Computed values

When YbPO4 [I41/a, #88] (at a temperature of 600 K) is calculated with r²SCAN, the cubic forces at classical thermal displacements percent of harmonic is 18, the four phonon percent of heat carrying phonons scattering is 7 and the tunnelling percent of conductivity is 11.

We ran r²SCAN on MoSr3O6 [R-3, #148] and found that its electron Frohlich coupling is 3.69, its electron polaron binding is 271 meV and its mean longitudinal polar phonon is 70 meV.

When the (001) surface of La4IrPtAu2 [P2/m] (ending in half a plane of Au over 2 La) is calculated with r²SCAN, the surface energy is 0.80 J/m².

We ran r²SCAN on Ga4AgSr2Ge3 [P-4m2, #115] and found that its electrons per atom (filled shells, Ag 4d) is 9.8, its band centre from the Fermi level (filled shells, Ag 4d) is -5.35 eV, its electrons per atom (filled shells, Ga 4s) is 1.3, its band centre from the Fermi level (filled shells, Ga 4s) is -6.47 eV, its electrons per atom (filled shells, Ga 4p) is 2.2 and its band centre from the Fermi level (filled shells, Ga 4p) is -3.76 eV.

When SnZnTl2Br6 [R-3, #148] is calculated with r²SCAN+rVV10, the field gradient Vzz (Sn) is 2.27 ×10²¹ V/m², the field gradient's asymmetry (Sn) is 0.00, the field gradient Vzz (Br) is 22.2 ×10²¹ V/m², the field gradient's asymmetry (Br) is 0.08, the quadrupole coupling size (Br) is 166 MHz and the highest NQR line (Br) is 83.0 MHz.

In experiments on VPt (P4/mmm), the volume is 14.08 Å³/atom (diffraction). We ran r²SCAN on VPt [P4/mmm] and found that its volume is 14.0 Å³ per atom.

When a cubic HgF2 (100)/tetragonal Cu2ZnSnS4 (100) stack is calculated with r²SCAN+rVV10, the work of separation is 1.82 J/m², the shortest distance across is 1.97 Å and the interface dipole is 1.70 eV.

When Cd3S2Se [C2, #5] is calculated with HSE06+D3(BJ), the theoretical band gap is 1.35 eV.

When the Zn3W(210) surface [Pm-3m, #221] is calculated with r²SCAN, the work function is 4.30 eV.

When Ca2PtAlO6 [P21/c] (at 600 K) is calculated with r²SCAN (remark: metallic, and in good metals electrons carry most of the heat; the lattice part leaves out scattering by electrons, so may be too high), the lattice thermal conductivity within one 100 nm grain (a) is 3.0 W/(m K), the lattice thermal conductivity within one 100 nm grain (b) is 3.1 W/(m K) and the lattice thermal conductivity within one 100 nm grain (c) is 3.3 W/(m K).

When NbCrGaC [P-3m1] is calculated with r²SCAN, the log moment slope with log volume is 1.19 and the hydrostatic bulk modulus is 156 GPa.

We ran PBEsol on Al2SbP [I-42d] and found that its median energy of the optical transitions is 3.893 eV.

We ran r²SCAN+rVV10 on Ba2Sb [I4/mmm, #139] and found that its electrons per atom (filled shells, Ba 5p) is 6.0, its band centre from the Fermi level (filled shells, Ba 5p) is -14.63 eV, its electrons per atom (filled shells, Sb 5s) is 1.8, its band centre from the Fermi level (filled shells, Sb 5s) is -8.94 eV, its electrons per atom (filled shells, Sb 5p) is 5.0 and its band centre from the Fermi level (filled shells, Sb 5p) is -2.17 eV.

We ran r²SCAN on an interstitial He atom (He_{i}) in tetragonal Pt2Si and found that its binding energy of one added He atom is -1.97 eV, its volume that one added He atom takes up is 3.2 Å³ and its change of the cell's net moment with one He atom added is 0.00 μB.

When PtC6N4H12Cl2 [P-1, #2] is calculated with r²SCAN+rVV10, the elastic constant (C11) is 19.5 GPa, the elastic constant (C12) is 12.2 GPa, the elastic constant (C13) is 10.5 GPa, the elastic constant (C22) is 20.6 GPa, the elastic constant (C23) is 12.2 GPa and the elastic constant (C33) is 22.1 GPa.

We ran r²SCAN+rVV10 on C8H9BCuF6N4 [P4/nbm, #125] and found that its density is 1.93 g/cm³.